DFT results

crystal, space group, measured, method, remark, ratio of bulk modulus to shear modulus, longitudinal elastic wave velocity (vl) [km/s], S-wave velocity VS [km/s], Debye velocity [km/s], Debye temp. [K], κ_min [W/(m·K)]
Au₃AlBi₂, "Pm, #6", -, r²SCAN, "metallic, and in good metals electrons carry most of the heat", 3.64, 2.85, 1.28, 1.44, 153, 0.38
PbFe2(AsO4)2(OH)2, C2/m, -, r²SCAN+U, -, 2.04, 5.43, 2.96, 3.30, 434, 1.2
C₂₄H₂₂K₂O₁₂P₄, "P1̄, #2", -, r²SCAN+rVV10, -, 2.73, 4.21, 2.09, 2.34, 323, 1.0
WPd₅Cu₄, "P4/mmm, #123", -, r²SCAN, "metallic, and in good metals electrons carry most of the heat", 2.90, 4.84, 2.35, 2.64, 330, 0.93
Mg5ZrPd4, P4/mmm, -, r²SCAN, "metallic, and in good metals electrons carry most of the heat", 2.99, 4.60, 2.21, 2.49, 288, 0.76
C₁₂H₁₈Cu₄I₄N₄, "P1̄, #2", -, r²SCAN+rVV10, -, 2.11, 3.09, 1.67, 1.86, 244, 0.70
Cs₂RbCoH₆, "Fm3̄m, #225", -, r²SCAN, -, 1.67, 3.25, 1.87, 2.08, 241, 0.59
Sc5BSe4, I4/m, -, r²SCAN, "metallic, and in good metals electrons carry most of the heat", 1.45, 5.86, 3.51, 3.88, 430, 0.99
Ba₃ZnRu₂O₉, "P3̄m1, #164", "Ba3ZnRu2O9 (P63/mmc): Debye temperature = 390 K (polycrystal, calorimetric, heat capacity)", r²SCAN, -, 2.06, 5.96, 3.24, 3.61, 456, 1.2
FeNi₉Al₂, "P4/mmm, #123", -, r²SCAN, "metallic, and in good metals electrons carry most of the heat", 1.92, 6.55, 3.63, 4.04, 543, 1.6
Ca₂Cu₃Ga₂, "C2/m, #12", -, r²SCAN, "metallic, and in good metals electrons carry most of the heat", 2.19, 4.38, 2.34, 2.61, 291, 0.71
berthierite (FeSb2S4), Pnma, "Debye temperature = 247 K (orthorhombic berthierite, ceramic, calorimetric, heat capacity below 6 K)", r²SCAN, -, 1.51, 3.68, 2.18, 2.42, 256, 0.56